| compound | space group | case | functional | remark | result | expt. |
|---|---|---|---|---|---|---|
| CuCl | P4₂/ncm | temperature: 600, doping: 21 | r²SCAN | - | electron transport effective mass at 600 K and a carrier density of 10²¹ cm⁻³ 1.00 m_e; n-type Fermi surface complexity factor N_v*K* (10²¹ cm⁻³, 600 K) 0.8; best-axis power factor S²σ at optimal electron doping at 600 K for a relaxation time of 10 fs 13.3 μW/(cm K²); conductivity mass for p-type doping of 10²¹ cm⁻³ at 600 K 1.87 m_e; N_v*K* at 600 K for a hole density of 10²¹ cm⁻³ 2.4; maximum p-type power factor along the best axis at 600 K (τ = 10 fs) 57.1 μW/(cm K²) | - |
| HfAl3 | I4/mmm | on the lattice of TiAl3 | GGA-PBEsol | - | mean density of states in a window of roughly ±0.2 eV centred on E_F 0.308 states/eV per atom; mean magnitude of the group velocity on the Fermi surface 6.403 10⁵ m/s; direction-averaged Drude plasma frequency 4.947 eV; ħω_p,ab 5.035 eV; Drude plasma energy ħω_p along the c axis 4.767 eV; ⟨ρλ⟩ (orientational average) 14.44 10⁻¹⁶ Ω m² | - |
| Hf₂Ta₃Re | R3̄m | - | GGA-PBEsol | - | electron-phonon-coupling-weighted log-average phonon energy 13.1 meV; London magnetic penetration depth of the defect-free crystal 57 nm; clean-limit coherence length 201 nm; superconducting gap variation over the Fermi surface 73 %; λ_ep⟨(ħω)²⟩ 120 meV² | - |
| WMoP₃As | Cm | - | RPBE | - | mean density of states in a window of roughly ±0.4 eV centred on E_F 0.366 states/eV per atom | - |
| NbWS₂Te₂ | P3m1 | - | optB86b-vdW | - | mean density of states in a window of roughly ±0.2 eV centred on E_F 0.646 states/eV per atom | - |
| TiMoN | I-4m2 | - | GGA-PBEsol | - | theoretical electronic band gap 0.0 eV | - |
| Sn₂P₂S₆ | R3̄ | - | HSE06 | - | theoretical lowest direct bandgap 2.29 eV | - |
| β′-MgAg | - | - | GGA-PBEsol | without LO-TO splitting | highest Γ-point phonon frequency 209 cm⁻¹ | - |
| YC₃O₆ | C2/m | - | a learned potential, on a structure that the potential relaxed and DFT didn't | - | volume after relaxation with a machine-learning interatomic potential instead of DFT 16.40 Å³/atom; formation energy from a machine-learning potential on its own relaxed structure without DFT relaxation -1.943 eV per atom; energy relative to competing phases from a machine-learning potential, on a geometry optimized with the potential but not with DFT 160 meV per atom | - |
| Re2Pd2Ag | P-3m1 | - | r²SCAN | - | elongation of the equilibrium crystal habit 1; Wulff shape flatness 1.53; E_form (5 nm NP) 0.211 eV per atom; A({0001})/A_total from the Wulff construction 44 % | - |
| GaOCl | Pmmn | - | r2SCAN+rVV10 | - | E_form -1.8 eV per atom | - |
| NbIr₂Al | P4/mmm | - | LDA | - | frequency of the lowest Γ-point optical mode (negative values denote imaginary frequencies) 106.8 cm⁻¹ | - |
| GaSb | - | -2% biaxial strain in the (001) plane | PET-MAD-S 1.6 (machine-learned potential) | - | frequency of the lowest Γ-point optical mode (negative values denote imaginary frequencies) 226.8 cm⁻¹ | - |
| RbTaF₆ | Cmcm | - | r²SCAN | - | E_form -3.5 eV per atom | - |
| TaVP | Pnma | wavelength: 450, thickness: 10 | GGA-PBEsol | - | lowest plasma energy ħω_p over all polarisations 3.77 eV; reflectivity at 450 nm 54 %; negative of the ratio of the real to the imaginary part of the permittivity at 450 nm 0.00; CIE L* 78; a* 3; b* color value (+ yellow, − blue) 0.00 | - |
| ZrSSe | P3̄m1 | 2D slab, 1 layer | PBE+D3(BJ) | - | cleavage energy E_cl 0.4 J/m2 | - |
| Co₃Cr₂F₁₅ | C2/c | - | r2SCAN+U fit to orders, Monte Carlo | - | Néel temperature T_N from a fit to the energies of magnetic orderings 246 K | - |
| CuFe₂TiO₆ | P1 | - | r2SCAN+U | - | density 5.16 g/cc | - |
| Ba2InAlO5 | P63/mmc | - | an independent-particle absorption spectrum (r2SCAN, shifted to HSE06's gap) | - | Δn at 589 nm 0.050; real refractive index (589 nm) 1.88; theoretical energy of the absorption threshold above the fundamental gap 0.22 eV | - |
| ruarsite (RuAsS) | - | - | r²SCAN | - | net magnetic moment μ 0.0 Bohr magnetons per atom | - |
| SiBiPo₃ | R3̄ | - | r2SCAN+rVV10 | - | V/N 35 Å³/atom | - |
| InOBr | Pmmn | sheet, 1 layer | rev-vdW-DF2 | - | cleavage energy E_cl 0.2 J/m2 | - |
| rock-salt MgS | Fm-3m | - | GGA-PBEsol | - | VRH shear modulus G 55.20 GPa; Young's modulus E in the Hill approximation 134.3 GPa; elastic constant C11 154.5 GPa; elastic constant C12 41.42 GPa; elastic constant C44 54.33 GPa; maximum zone-centre phonon frequency ω_max of the modelled cell 306.7 cm⁻¹ | - |
| RhAsS | Pca21 | - | r2SCAN, static, by perturbation theory | - | static powder d_eff 8.75 pm/V; maximum static SHG coefficient for parallel polarizations 15.62 pm/V | - |
| hexagonal TiB₂ | - | - | r²SCAN | - | elastic constant C33 469.6 GPa; elastic constant C44 266.3 GPa; Drude plasma energy ħω_p along the c axis 3.506 eV; ⟨ρλ⟩ (orientational average) 23.01 10⁻¹⁶ Ω m²; ρλ perpendicular to the c-axis 21.18 10⁻¹⁶ Ω m²; c-axis resistivity–mean free path product 27.82 10⁻¹⁶ Ω m² | C33 = 440 GPa (hexagonal, single crystal, 298 K), C44 = 262.6 GPa (single crystal, 300 K) |
| AuOCl | P2₁/c | - | r2SCAN+D4 | - | total (electronic + ionic) dielectric constant 7 | - |
| WMoGeSi3 | P4mm | - | PET-OMat-S (machine-learned potential) | - | V/N 14 Å³/atom | - |
| Mo2O5 | C2/c | - | HSE06 | - | net magnetic moment μ 0.0 Bohr magnetons per atom | - |
| AgTaOCl4 | C2/m | - | r2SCAN+rVV10 | - | density 4.76 g/cc; formation energy with respect to competing phases 31 meV per atom; cohesive energy 4.45 eV per atom | - |
| Ru₂GeSi | P4/mmm | - | GGA-PBEsol | without LO-TO splitting | highest Γ-point phonon frequency 405 cm⁻¹ | - |
| In₂SbAs | P4̄m2 | germanium incorporated on the arsenic sublattice, under +2% of biaxial strain in the (001) plane, 12.5% Ge | GGA-PBE | - | theoretical gap between the highest occupied and lowest unoccupied levels 0.000 eV | - |
| rutile SnO2 | P42/mnm | at 6 GPa | LDA | doubtful | theoretical electronic band gap 1.4 eV | SnO2 (P42/mnm) at ambient pressure: band gap = 3.6 eV (bulk) |